DFT results

Within r²SCAN, Ir4WTa3 (Pmmm) is found to have a states at the Fermi level of 0.53 per eV per atom.

Within r²SCAN, Au4CuPd2 (C2/m) is found to have a colour CIELAB (L*) of 80, a colour CIELAB (a*) of 1, a colour CIELAB (b*) of 6 and a colour CIELAB (C*) of 6.

Within r²SCAN, Ta2CrMn8Al (Cm) (remark: metallic, and in good metals electrons carry most of the heat) is found to have a bulk over shear modulus of 0.96, a longitudinal sound speed of 4.79 km/s, a transverse sound speed of 3.16 km/s, a mean sound speed of 3.46 km/s, a Debye temperature of 428 K and a minimum lattice thermal conductivity of 1.1 W/(m K).

Within r2SCAN+SOC, BiAlS3 (P21/c) is found to have a undoped Seebeck coefficient with scattering by density of states (900 K) of 441 μV/K.

Within r2SCAN+U+rVV10, TiPuTlCl6 (C2/c) is found to have an effective density of valence states at 300 K of 1e+21 per cm³, a distance to the next valence band of its spin of 0.00 eV and a distance to the valence top of the other spin of 2.08 eV.

Y3Ag2Au (P4/mmm) was studied in r²SCAN, where its colour CIELAB (L*) equals 70, its colour CIELAB (a*) equals 7, its colour CIELAB (b*) equals 13 and its colour CIELAB (C*) equals 15.

RuFeY2O7 (Imma) (at a temperature of 300 K) was studied in r2SCAN+U, where its median free path (heat carriers) equals 31 nm, its median speed (heat carriers) equals 3.6 km/s and its median lifetime (heat carriers) equals 6.9 ps.

SrGe2I6 (C2/m) (+2% biaxial strain in (001), no Poisson relaxation) was studied in r²SCAN (remark: doubtful), where its hole mass (harmonic mean over directions) equals 0.937 m_e.

Within WC, Ga3Co2Mn (P4/mmm) is found to have a volume of 12 Å³ per atom.

Within GGA-PBEsol, SbTe2 (C2/m) is found to have a formation energy of -0.1 eV per atom.

Within HSE06+SOC, p-type transport in GaSrSbO (P6_3mc) is found to have a highest power factor over relaxation time (with a coefficient of at least 100 microvolt per K, 900 K) of 18 ×10¹⁰ W/(m K² s).

Sn (100) in contact with Mo-terminated MoC (0001) was studied in r2SCAN+rVV10, where its work of separation equals 3.17 J/m², its work of adhesion (at most twice the metal's surface energy) equals 1.19 J/m², its contact angle equals 0 degrees and its spacing equals 2.35 Å.

C32H30Ag2N4O8 (P-1) was studied in r2SCAN+rVV10, where its elastic constant (C44) equals 7.0 GPa, its elastic constant (C55) equals 15.0 GPa, its elastic constant (C66) equals 3.2 GPa, its elastic constant (C14) equals -1.3 GPa, its elastic constant (C15) equals -1.3 GPa and its elastic constant (C16) equals -1.3 GPa.

P-type transport in HfSeS (P3m1) was studied in r2SCAN+SOC (remark: The undoped crystal's own electrons and holes change the coefficient by 10 μV/K or more up to 10¹⁸ per cm³ at 900 K, and the second set's often at heavier doping and lower temperature too. Those values hang on the gap, and on giving electrons and holes the same relaxation time. r2SCAN usually makes a gap too narrow. HSE06 gives these bands a gap of 1.28 eV), where its highest power factor over relaxation time (with a coefficient of at least 100 microvolt per K, 300 K) equals 6.7 ×10¹⁰ W/(m K² s).

Na2Se2O7 (P-1) was studied in HSE06, where its calculated least direct gap equals 5.26 eV and its calculated band gap with spin-orbit coupling equals 5.17 eV.

substitutional Ga at the Al(001)/Si(001) interface, on the Si site (1.69×10¹⁴ cm⁻²) was studied in HSE06 (remark: another sort of site lies lower; an idealized interface; the same calculation in r2SCAN failed its lab check), where its electron barrier equals 0.90 eV and its hole barrier equals 0.25 eV.

Ta3HfC2 (P-3m1) was studied in r²SCAN, where its field gradient Vzz (Hf) equals -6.59 ×10²¹ V/m², its field gradient's asymmetry (Hf) equals 0.00, its quadrupole coupling size (Hf) equals 537 MHz, its highest NQR line (Hf) equals 115 MHz, its field gradient Vzz (Ta) equals -5.94 ×10²¹ V/m² and its field gradient's asymmetry (Ta) equals 0.03.

Within r²SCAN, Pt3Mg2O8 (P6_3mc) is found to have a formation energy of -1.3 eV per atom.

Within optB88-vdW, AlAsSiS (P3m1) (+1% biaxial strain in the (0001) plane, other dimensions held) is found to have a hole mass (harmonic mean over directions) of 0.538 m_e.

Electrons in ZnAlON (Pmc21) was studied in r2SCAN+SOC, where its Seebeck coefficient at 600 K (doping 1e+18 per cm³) equals -426 μV/K, its Seebeck coefficient at 600 K (doping 1e+19 per cm³) equals -234 μV/K and its Seebeck coefficient at 600 K (doping 1e+20 per cm³) equals -82 μV/K.

Within r2SCAN+SOC, C15H16F3NO4 (P-1) is found to have a valence spin splitting of 0.00 meV, a valence spin splitting coefficient α of 0.00 eV Å, a conduction spin splitting of 0.00 meV and a conduction spin splitting coefficient α of 0.00 eV Å.

BiKP4O12 (P2_1) was studied in r2SCAN shifted to the HSE06 gap, where its refractive index at long wavelengths equals 1.68, its electronic permittivity equals 2.81, its refractive index at 589 nm equals 1.69, its birefringence at long wavelengths equals 0.006, its birefringence at 589 nm equals 0.007 and its Abbe number equals 54.

Within r2SCAN with HSE06 band edges, Zr on Sm's site in Sm2Ti2O5S2 (I4/mmm) (remark: 4f levels left out) is found to have a transition level below conduction band (+1/0) of 0.01 eV.

AlFe5Mn2B2 (P4/mbm) was studied in r²SCAN, where its site moments (Mn) equals 3.57 μB.

Within r2SCAN+rVV10, amorphous Te-Sb-Ga-Se (27 at.% Sb, 17 at.% Ga and 6 at.% Se, balance Te) (remark: a learned potential made the glass; its conductivities tend to be high) is found to have a Cahill-Pohl minimum thermal conductivity at 300 K of 0.25 W/(m K), a Cahill-Pohl minimum thermal conductivity at high temperature of 0.25 W/(m K), a longitudinal speed of sound of 2.31 km/s and a transverse speed of sound of 1.22 km/s.

Within hybrid HSE06, Reuss's bound at 300 K, ZnMnO3 (R-3) is found to have a Reuss bulk modulus at 300 K by HSE06 of 174.2 GPa.

W3NbTa4 (Pmmm) was studied in r²SCAN, where its interband ε2 (0.5 eV) equals 72, its interband ε2 (0.75 eV) equals 23, its interband ε2 (1 eV) equals 15, its interband ε2 (1.25 eV) equals 15, its interband ε2 (1.5 eV) equals 18 and its interband ε2 (2 eV) equals 14.

Zn6BeS7 (R3m) was studied in PET-OMat-S (machine-learned potential), where its shear modulus (Hill average) equals 35.43 GPa, its Young's modulus (Hill average) equals 91.19 GPa, its elastic constant C11 equals 122.9 GPa, its elastic constant C12 equals 47.11 GPa, its elastic constant C13 equals 40.03 GPa and its elastic constant C33 equals 142.5 GPa.

Within HSE06, C5H4BrClCuN (P2_1/c) is found to have a calculated least direct gap of 3.02 eV and a calculated band gap with spin-orbit coupling of 2.74 eV.

Within G₀W₀@r2SCAN, C40 TaGe2 is found to have a lifetime of electrons at 2 eV by G0W0 of 13.6 fs, an inelastic mean free path of electrons at 2 eV by G0W0 of 4.9 nm, an inelastic mean free path of electrons at 5 eV by G0W0 of 1.3 nm, a lifetime of holes at 2 eV by G0W0 of 14.6 fs and an inelastic mean free path of holes at 2 eV by G0W0 of 4.4 nm.

Within r²SCAN, PdBa2TeO6 (C2/m) is found to have a shear modulus of 32.5 GPa, a Young's modulus of 88.3 GPa, a Poisson ratio of 0.36, a density of 6.71 g/cm³, a hydrostatic bulk modulus of 103 GPa and a universal anisotropy index of 1.6.

When undoped SnSr2O4 (Cmce) is measured, the optical gap is 4.6 eV (roughly, at an unstated temperature, by optical absorption). An Ir dopant on a Sn site (Ir_Sn) in SnSr2O4 (Cmce) (on 1 of 4 sublattice sites) was studied in r2SCAN+rVV10 (remark: doubtful), where its calculated widest gap near the Fermi level equals 1.691 eV.